Computed values

* KAgF2 in Pmma: HSE06 calculated lowest direct band-gap energy E<sub>dir</sub> 3.155 eV
* stannic sulfide (SnS<sub>2</sub>) in Fd-3m, uniaxially strained by -3.6% along [001]: r2SCAN calculated lowest direct band-gap energy E<sub>dir</sub> 1.365 eV [lab value: unstrained SnS2 (CdI2 type (C6), P-3m1): smallest direct gap = 2.88 eV (direct transition, optical absorption)]
* LiLuNiSn in F-43m: HSE06 calculated lowest direct band-gap energy E<sub>dir</sub> 1.123 eV
* BaAgBiTe3 in P21/m: r2SCANh calculated lowest direct band-gap energy E<sub>dir</sub> 1.461 eV
* BaAl2Si2O8 in P-3: PBEsol+U calculated lowest direct band-gap energy E<sub>dir</sub> 5.170 eV
* C<sub>8</sub>H<sub>18</sub>N<sub>4</sub>O<sub>6</sub> in P2<sub>1</sub>/c: DD-PBE0 calculated lowest direct band-gap energy E<sub>dir</sub> 7.562 eV
* C<sub>3</sub>NH<sub>5</sub>Cl, two-dimensional crystal: rVV10 calculated lowest direct band-gap energy E<sub>dir</sub> 4.274 eV
* w-BN in P63mc, -1.5% uniaxial strain along [11-20]: r2SCAN calculated lowest direct band-gap energy E<sub>dir</sub> 8.907 eV [lab value: BN (hexagonal (h-BN), P63/mmc): smallest direct gap = 6.45 eV (film, doped, 300 K, photocurrent excitation spectroscopy)]
* Nb<sub>2</sub>Te<sub>3</sub>(010) slab in P2<sub>1</sub>/m, 5.4 Å thick film: HSE12s calculated lowest direct band-gap energy E<sub>dir</sub> 0.682 eV
* Cs<sub>2</sub>PbBr<sub>4</sub> in C2/m, (010)-plane biaxial strain: -2%: r2SCAN calculated lowest direct band-gap energy E<sub>dir</sub> 3.323 eV
* MgZn<sub>3</sub>O<sub>4</sub>, (100) thin film, approximately 11 Å thick: HSE06 calculated lowest direct band-gap energy E<sub>dir</sub> 3.284 eV
* Zn2GeSiSbP3 in P1: LDA calculated lowest direct band-gap energy E<sub>dir</sub> 0.886 eV
* CsLiS<sub>2</sub> in Imm2: HSE06 calculated lowest direct band-gap energy E<sub>dir</sub> 2.852 eV
* MgHg<sub>2</sub>Zn<sub>2</sub>Te<sub>5</sub> in R3m: LDA calculated lowest direct band-gap energy E<sub>dir</sub> 0.527 eV
* SiS2 in P42/nmc: B3PW91 calculated lowest direct band-gap energy E<sub>dir</sub> 3.392 eV
* wurtzite boron monophosphide in P6<sub>3</sub>mc: PBEsol calculated lowest direct band-gap energy E<sub>dir</sub> 2.692 eV [lab value: BP (F-43m): smallest direct gap = 4.25 eV (film, photo- and electroreflectance)]